Calculated properties

Calculations on HfC (hafnium(IV) carbide) in Fm3̄m (constrained to the TaC lattice) with PBEsol yield a calculated VBM–CBM gap of 0.00 eV.

With r2SCAN, we obtain for the sodium silver sulfide NaAgS in P4₂22 a crystallographic density D_x of 3.86 g cm⁻³, an energy relative to competing phases of 11 meV per atom and an energy of cohesion of 3.04 eV/atom.

Calculations on half-Heusler LiAlSi (under 10 GPa pressure) with PBEsol yield a lowest ω_opt(Γ) (< 0 if imaginary) of 401.8 cm-1.

Calculations on cubic double perovskite Sr2CdWO6 in Fm-3m with r2SCAN yield a crystallographic density D_x of 6.77 g cm⁻³, an energy relative to competing phases of 69 meV per atom and an energy of cohesion of 5.53 eV/atom.

With r2SCAN, we obtain for the barium scandium antimonide BaScSb in P4/nmm a cell volume per atom of 33.3 Å^3/atom.

Calculations on the cesium nickel chloride Cs₃NiCl₅ in C2/m with r2SCAN+U yield a cell volume per atom of 34.3 Å^3/atom.

Calculations on BeTe (beryllium telluride) in F4̄3m with PBEsol yield a κ_l,avg (300 K) of 86.21 W m-1 K-1 and an isotropic average of the lattice thermal conductivity tensor at room temperature in the absence of isotopic disorder of 178.2 W m-1 K-1.

With r2SCAN, we obtain for NiRuAl₂ intermetallic in P4/mmm a C13 of 121.8 GPa, a C33 of 350.6 GPa, a C44 of 119.7 GPa, a free-carrier plasma energy averaged over all directions of 5.015 eV, an unscreened plasma energy in the basal plane of 5.212 eV and a c-axis Drude plasma frequency of 4.596 eV.

Calculations on fluorite-type strontium dichloride in Fm3̄m with PBEsol yield a cell volume per atom of 27.5 Å^3/atom. Experiment gives it a volume of 28.30 Å³/atom (diffraction).

Calculations on suolunite (Ca2Si2O5(OH)2·H2O) in Fdd2 with r2SCAN yield a formation enthalpy of -2.44 eV/atom.

Calculations on the neodymium protactinium oxide NdPaO₄ in P4/mmm with HSE06 (remark: 4f levels left out) yield a calculated VBM–CBM gap of 3.77 eV.

Calculations on Ba2 O1 Te1 in P4/nmm with r2SCAN+rVV10 yield a magnetic moment of 0.00 Bohr magnetons per atom.

With r2SCAN, we obtain for the rubidium potassium tin oxide RbKSnO₃ in C2/c a donor level depth E_C − E_D (hydrogenic model) of 97.82 meV, a hydrogenic donor radius of 7.9 angstrom and a static relative permittivity ε_r screening a point charge of 10.4.

With PBE, we obtain for the potassium iron phosphide KFe₂P₂ in I4/mmm a crystallographic density D_x of 3.85 g cm⁻³, an energy relative to competing phases of -3 meV per atom, an energy of cohesion of 4.07 eV/atom and a density of states at the Fermi level of 0.76 per eV per atom.

Calculations on CsBaIr intermetallic in Pnma with PBE yield a crystallographic density D_x of 7.27 g cm⁻³, an energy relative to competing phases of 281 meV per atom and an energy of cohesion of 3.06 eV/atom.

Calculations on the rubidium lithium mercury chloride RbLiHgCl₄ in I4̄ with HSEsol yield a magnetic moment of 0.00 Bohr magnetons per atom.